compound; symmetry; system; method; remark; result; lab value
O2 Sc1 Se1 Y1; P3m1, No. 156; temperature: 300; HSE06; -; lattice thermal conductivity along c at 300 K by the Boltzmann equation in HSE06 6.66 W/(m K); -
Hf2 Nb1 O1 Ti1; P4/mmm, No. 123; -; r²SCAN; -; spin polarisation at Fermi level 15 %; -
Co1 Hf6 Te2; P6̄2m, No. 189; -; r²SCAN; -; states at Fermi level with spin-orbit coupling 0.51 per eV per atom; -
S6 V5; P3̄1c, No. 163; -; r²SCAN; -; "elastic constant (C11) 150 GPa; elastic constant (C12) 42.2 GPa; elastic constant (C13) 62.3 GPa; elastic constant (C33) 200 GPa; elastic constant (C44) 93.0 GPa; elastic constant (C15) 4.7 GPa"; -
rock-salt zinc oxide; -; +1% [001] uniaxial strain, lateral dimensions fixed; PBEsol; -; lowest optical phonon at the zone centre (negative if imaginary) 200.5 cm⁻¹; -
Al1 Cu1 Ga1 Nb1; Pmmm, No. 47; -; r²SCAN; -; "unscreened plasma energy of free electrons 4.84 eV; least unscreened plasma energy over polarisations 4.74 eV; lowest plasmon 17.21 eV; sunlight absorbed by an opaque piece 51 %; daylight through a 10 nm film 28 %; width of hyperbolic range 0.00 eV"; -
Ag1 La1; Cmcm, No. 63; -; r²SCAN; -; "mean Bader basin volume (La) 27.1 Å³; mean Bader basin volume (Ag) 30.3 Å³"; -
NbS3; P21/m; -; r2SCAN+rVV10; -; states at the Fermi level 0.29 per eV per atom; -
Ga1 Sn1 Ti6; Pm3̄, No. 200; -; r²SCAN; -; "colour CIELAB (L*) 80; colour CIELAB (a*) -2; colour CIELAB (b*) 3; colour CIELAB (C*) 4"; -
β-silicon nitride; -; Cr hopping between interstitial positions, 1+ charge state, unpaired electrons: 5; RPA+ on HSE06's orbitals; this method missed its lab check; migration barrier (along [0 0 1]) 0.09 eV; -
Ba2Zn3Al4Sn; P-4m2; -; r²SCAN; -; "unscreened plasma energy of free electrons 4.13 eV; least unscreened plasma energy over polarisations 2.82 eV; lowest plasmon 11.50 eV; sunlight absorbed by an opaque piece 41 %; daylight through a 10 nm film 19 %; width of hyperbolic range 0.00 eV"; -
Zr3Pd4Bi4; I-42m; -; r²SCAN; -; static dielectric constant 23.8; -
O12 P4 Ti1; C2/c, No. 15; -; r²SCAN; -; "elastic constant (C44) 47.2 GPa; elastic constant (C55) 47.6 GPa; elastic constant (C66) 34.4 GPa; elastic constant (C15) 45.7 GPa; elastic constant (C25) -5.4 GPa; elastic constant (C35) -0.2 GPa"; -
B2 Li3 O6 Sc1; P2₁/c, No. 14; conduction electrons; HSE06 + spin-orbit coupling; -; "highest power factor over relaxation time (300 K) 9.4 ×10¹⁰ W/(m K² s); highest power factor over relaxation time (600 K) 18 ×10¹⁰ W/(m K² s); highest power factor over relaxation time (900 K) 20 ×10¹⁰ W/(m K² s)"; -
SrSnIrO6; P-31c; -; r²SCAN; -; Curie Weiss temperature -250 K; -
anti-CdI2-type Nb₂C(011̄1) covered by Pt(111); -; -; r2SCAN+rVV10; this method failed its lab check; "work of separation 4.53 J/m²; work of adhesion (at most twice the metal's surface energy) 4.20 J/m²; contact angle 0 degrees"; -
Ca8 Rh1; Fm3̄m, No. 225; (111)-oriented surface, film 12.7 angstroms in thickness; HSE06; -; calculated band gap 0.00 eV; -
AlN; F-43m; -; HSE06+D3; -; net magnetic moment 0.00 μB per atom; -
Ba1 Hf1 N2; I4̄2d, No. 122; at the lattice parameters of BaTiN₂; HSE06; -; calculated band gap 3.22 eV; unstrained Ba1 Hf1 N2 (P4/nmm): band gap = 2.17 eV (polycrystal, optical absorption edge)
Ca2Cu3Zn4; Fmmm; -; r²SCAN; -; "absorption of a small sphere in water (400 to 700 nm) 17 μm²/μm³; absorption of a small sphere in water (700 to 1350 nm) 3.6 μm²/μm³"; -
monoclinic Y2O3; C2/m; +2.25% uniaxial strain along [100], other dimensions held; HSE06+BSE; -; "binding energy of the lowest direct exciton 0.605 eV; refractive index at 589 nm with excitons 2.073"; unstrained Y2O3 (B-type, C2/m): refractive index = 1.97 (at 589 nm, only one index listed)
M-ytterbium tantalate; -; -; r²SCAN; -; "mean Bader basin volume (Yb) 11.6 Å³; mean Bader basin volume (Ta) 9.5 Å³; mean Bader basin volume (O) 12.5 Å³"; -
Mg3MnNi8; R3m; -; r²SCAN; -; bulk modulus 143 GPa; -
Bi2 Mg1 Y1; P4/nmm, No. 129; -; r2SCAN+rVV10; -; net spin moment (with spin-orbit coupling) 0.48 μB per formula unit; -
Pd3Cd2In; Cmmm; -; r²SCAN; -; "interband ε2 (3 eV) 6.2; interband ε2 (5 eV) 6.0"; -
S3 Sb1 V1; Pnma, No. 62; -; r2SCAN+rVV10; -; "electrons per atom (filled shells, V 3d) 3.7; band centre from the valence band top (filled shells, V 3d) -2.08 eV; electrons per atom (filled shells, Sb 5s) 1.8; band centre from the valence band top (filled shells, Sb 5s) -8.96 eV; electrons per atom (filled shells, Sb 5p) 2.4; electrons per atom (filled shells, S 3p) 4.6"; -
Al3 Cu2; P3̄m1, No. 164; -; r²SCAN; -; "rms displacement at 298 K (Cu, c) 0.079 Å; rms displacement at 298 K (Cu, perpendicular to c) 0.088 Å; rms displacement at 298 K (Al, c) 0.085 Å; rms displacement at 298 K (Al, perpendicular to c) 0.089 Å"; -
ordered Hf₀.₅Zr₀.₅Se₀.₅S₂.₅; Pm, No. 6; -; r2SCAN+rVV10; -; "layer step in vacuum level 0.23 eV; layer thickness between outermost nuclei 6.11 Å; layer strain when freed 0.0 %; layer spacing in the crystal 9.13 Å; shortest contact between layers 3.66 Å"; -
Ca10MgCd; I4/mmm; -; HSE06; -; volume 39.3 Å³ per atom; -
Ca6 Li1 Ni3 O12; P1, No. 1; -; r²SCAN; the magnetic order is undecided; net magnetic moment 0.05 μB per atom; -
Ba1 Pt2 Sb2; C2/m, No. 12; (111̄)-oriented surface, outermost layer a half-occupied layer of Ba, subsurface Pt; r²SCAN; -; tensile surface stress averaged over directions 1.1 N/m; -
Ag1 Al3 Au4 Y2; P4̄m2, No. 115; -; r²SCAN; -; "unscreened plasma energy of free electrons 5.22 eV; least unscreened plasma energy over polarisations 3.70 eV; lowest plasmon 10.99 eV; plasmonic quality −ε1/ε2 at 633 nm 1.4; sunlight absorbed by an opaque piece 32 %; daylight through a 10 nm film 48 %"; -